Calculated properties

A (110)-oriented surface of Si4C3 (I2_13, #199) was studied in r2SCAN, where its valence band maximum below the vacuum level equals 4.77 eV.
Holes in Sr4MgRe2O12 (R-3m) was studied in HSE06 + SOC, where its thermopower S with 1e+18 carriers/cm³ at 600 K equals 821 uV/K, its thermopower S with 1e+19 carriers/cm³ at 600 K equals 623 uV/K, its thermopower S with 1e+20 carriers/cm³ at 600 K equals 425 uV/K and its thermopower S with 1e+21 carriers/cm³ at 600 K equals 227 uV/K.
Within r2SCAN+U, HoCoB5O10 (P2_1/c, #14) (remark: 4f moments left out; the magnetic order is undecided) is found to have a net magnetic moment μ of 0.18 μB/atom.
the copper platinum chloride Cu5PtCl12 (C2/m, #12) was studied in r2SCAN+U+rVV10, where its net magnetic moment μ equals 0.17 μB/atom.
Within r2SCAN+rVV10, C8H6Br4 (P-1, #2) is found to have an n-type DOS effective mass of 4.8 mₑ, a conduction band effective density of states Nc at 300 K of 2.6e+20 cm⁻³, an energy separation between the two lowest conduction bands of 0.03 eV, an effective hole mass of 7.0 mₑ, a density-of-states mass md* for holes of 7.0 mₑ and an effective density of states in the valence band at 300 K of 4.6e+20 cm⁻³.
Within r2SCAN, the chromium sulfide Cr2S3 (P2_1/m, #11) (for T = 600 K) is found to have a phononic part of the thermal conductivity of 5.9 W/(m K), a phonon thermal conductivity of the isotopically pure crystal of 5.9 W/(m K), a lattice thermal conductivity κL for 100 nm grains of 4.3 W/(m K), a thermal diffusivity α (lattice only) of 2.6 mm²/s, a CV per unit volume of 2.28 MJ/(m³ K) and a Cv-weighted anharmonic phonon linewidth as % of frequency of 1.7.
Within HSEsol, rock-salt PbTe is found to have an effective isotropic shear modulus μ of 28.9 GPa, an effective isotropic Young modulus Y of 71.8 GPa, a ν (polycrystalline) of 0.241, an elastic stiffness coefficient c11 of 129 GPa, an elastic stiffness coefficient c12 of 4.7 GPa and an elastic stiffness coefficient c13 of 4.7 GPa. In experiments on it, the shear modulus is 23.1 GPa, the Young's modulus is 54.1 GPa (rock salt, ultrasonic sound velocity), the Poisson's ratio is 0.27 (cubic, polycrystal, 293 K), the C11 is 107.95 GPa (altaite, 298 K) and the C12 is 7.7 GPa (altaite, 298 K).
Within r2SCAN+rVV10, Rb3SmP2S8 (P2_1, #4) is found to have an n-type DOS effective mass of 1.0 mₑ, a conduction band effective density of states Nc at 300 K of 2.7e+19 cm⁻³, an energy separation between the two lowest conduction bands of 0.03 eV, an effective hole mass of 1.7 mₑ, a density-of-states mass md* for holes of 2.9 mₑ and an effective density of states in the valence band at 300 K of 1.3e+20 cm⁻³.
Within PET-OMAD-S (machine-learned potential), TaVSi2As2 (P4mm) is found to have a bulk modulus B0 of 156 GPa.
Within r2SCAN+D3(BJ)-ATM, intermetallic TiPd2Zn (P4/mmm, #123) is found to have a ΔHf of -0.57 eV/atom.
Within PBEsol, ordered Mg0.5Zn0.5LaIn (Cmme, #67) (remark: doubtful: it relaxed to a cell whose proportions differ from the given one's by over 8%) is found to have an atomic volume of 26.6 Å^3/atom.
Within r2SCAN+rVV10, ScOBr (Pnma) is found to have a density of 3.64 g/cm^3 and an E_coh of 5.85 eV/atom.
Within r2SCAN, the tantalum sulfide Ta3S5 (P1, #1) is found to have a rigidity modulus of 68.0 GPa, a Young's modulus of elasticity of 166 GPa, a lateral contraction ratio ν of 0.22, a density of 8.04 g/cm^3, an inverse volume compressibility of 93.8 GPa and a universal anisotropy index (5G_V/GR + KV/KR − 6) of 0.33.
Within r2SCAN with HSE06 band edges, V_{S} in Cu3PSe2S2 (Pmn2_1, #31) (growth conditions most conducive to defect formation) is found to have an E_f(q = 0, EF = E_VBM) of 1.27 eV.
YCuTe2 (P3m1) (temperature: 300) was studied in r2SCAN+rVV10, where its κL along the highest-κ direction at 300 K (r2SCAN, BTE) equals 4.59 W/(m K), its average lattice thermal conductivity κL at 300 K without isotope scattering (Boltzmann transport equation, r2SCAN) equals 4.18 W/(m K), its four-phonon scattering fraction for heat-carrying modes at 300 K from the Boltzmann transport equation with r2SCAN equals 10.6 %, its phonon MFP at 50% of cumulative κL at 300 K from the Boltzmann transport equation with r2SCAN equals 54.0 nm, its κph,a (300 K, r2SCAN BTE) equals 4.59 W/(m K) and its lattice thermal conductivity along the b axis at 300 K (BTE, r2SCAN) equals 4.59 W/(m K).
Within r2SCAN+rVV10, amorphous Ge35Sb8Se57 (remark: a learned potential made the glass) is found to have a harmonic heat capacity at 100 K of 0.220 kJ/(kg K), a harmonic heat capacity at 150 K of 0.261 kJ/(kg K), a harmonic heat capacity at 200 K of 0.280 kJ/(kg K), a harmonic heat capacity at 250 K of 0.290 kJ/(kg K), a harmonic heat capacity at 300 K of 0.296 kJ/(kg K) and a harmonic heat capacity at 400 K of 0.302 kJ/(kg K).